| Compound | Space group | Case | Method | Remark | Result | experiment |
|---|---|---|---|---|---|---|
| monoclinic Rb$_2$MnFeBr$_6$ | C2/m, no. 12 | - | r²SCAN+U+rVV10 shifted to the HSE06 gap | - | direct optical absorption onset E$_{onset}$ at 1 μm⁻¹ 3.74 eV; computed offset of the absorption onset above the band gap 0.57 eV; direct optical absorption onset E$_{onset}$ at 10 μm⁻¹ 4.22 eV; coefficient of direct absorption for 589 nm light 0.00 per μm; maximum theoretical PV efficiency for a 0.5-micrometer-thick absorber (direct absorption only) 0.5 % | - |
| orthorhombic Ba$_4$Pt$_2$ZnCuSb$_4$ | Imm2, no. 44 | uniaxial strain ε = -1% along [001] | PET-OMat-S (machine-learned potential) | without LO-TO splitting | highest-frequency Γ mode without LO–TO splitting 176 cm^-1 | - |
| orthorhombic FrCe$_2$CuSe$_4$ | Cmcm, no. 63 | - | r²SCAN+rVV10 | One compound that might be among its lowest competing phases, FrCe2Cu3Se5 (structure by analogy, space group Cm, with 22 atoms in its primitive cell), went uncalculated, so the energy above the hull may be too low | energy above the convex hull 0.0 meV/atom | - |
| orthorhombic Mg$_2$CoRuSb$_2$ | Ibam, no. 72 | recoil-free γ-ray resonance absorption by ruthenium-99 | r²SCAN | - | Ru IS vs. Ru metal -0.60 mm/s; Ru quadrupole interaction eQV_zz 0.13 mm/s; ruthenium electric field gradient (V$_{zz}$) 1.64 ×10²¹ V/m²; η$_Q$(Ru) 0.68 | - |
| cubic Zr$_2$FeCo | Fm$\bar{3}$m, no. 225 | - | r²SCAN | - | ε$_2$ at 0.5 eV excluding the intraband (Drude) term 29; ε$_2$ at 0.75 eV excluding the intraband (Drude) term 16; ε$_2$ at 1 eV excluding the intraband (Drude) term 14; ε$_2$ at 1.25 eV excluding the intraband (Drude) term 15; ε$_2$ at 1.5 eV excluding the intraband (Drude) term 16; ε$_2$ at 2 eV excluding the intraband (Drude) term 24 | - |
| orthorhombic Bi$_2$HfS$_5$ | Cmcm, no. 63 | - | r²SCAN+rVV10 | - | computed minimum direct band gap 1.83 eV; computed band gap including spin-orbit coupling 1.13 eV | - |
| hexagonal SrCdSi | P6$_3$/mmc, no. 194 | - | r²SCAN | - | strontium electric field gradient (V$_{zz}$) -0.21 ×10²¹ V/m²; η$_Q$(Sr) 0.00; magnitude of the Sr quadrupole coupling constant 1.56 MHz; highest NQR transition frequency for Sr 0.259 MHz; cadmium electric field gradient (V$_{zz}$) 23.6 ×10²¹ V/m²; η$_Q$(Cd) 0.00 | - |
| ZrO$_2$–crystalline AlNb interface | - | - | r²SCAN with HSE06 band edges | a learned potential made the glass; doubtful | Schottky barrier Φ$_p$ 4.003 eV | - |
| 6H-perovskite Ba$_3$CaRu$_2$O$_9$ | - | - | PBEsol | not the ground state | a-axis lattice constant 5.855 Å; unit cell dimension c 14.27 Å | a = 5.891, c = 14.571 Å (diffraction) |
| Cu2ZnGeSe4 | I-4 | on the r2SCAN structure | GLLB-SC | - | computed E$_{gap}$ 0.64 eV | band gap 1.38 eV (powder, diffuse reflectance) |
| Ba2HfO2S2 | I4/mmm | - | r²SCAN | - | average Bader volume of Ba 23.7 Å³; average Bader volume of Hf 11.1 Å³; average Bader volume of O 14.4 Å³; average Bader volume of S 29.9 Å³ | - |
| hexagonal Ta$_3$V$_7$Si$_6$ | P$\bar{6}$2m, no. 189 | - | r²SCAN | - | ρ$_{calc}$ 7.97 g/cm^3 | - |
| monoclinic CaS$_3$O$_{10}$ | P2$_1$/c, no. 14 | N substitutional on O, Wyck. 4e, frac. coords [0.18, 0.65, 0.35] | r²SCAN with HSE06 band edges | - | donor level (1+/0) above E$_v$ 0.24 eV; donor level (1+/0) below E$_c$ 7.04 eV; acceptor level (0/1-) above E$_v$ 2.30 eV; acceptor level (0/1-) below E$_c$ 4.98 eV | - |
| tetragonal V$_3$Mo$_2$Pd | P4/mmm, no. 123 | - | r²SCAN | - | ε$_2$ at 3 eV excluding the intraband (Drude) term 23; ε$_2$ at 5 eV excluding the intraband (Drude) term 14 | - |
| orthorhombic TiWSi | Pnma, no. 62 | - | r²SCAN | - | mean atomic volume 15.2 Å³/atom | - |
| monoclinic Ca$_2$ZrWO$_6$ | P2$_1$/c, no. 14 | - | r²SCAN+U | - | spacing between the uppermost valence band and the next one of like spin 0.00 eV | - |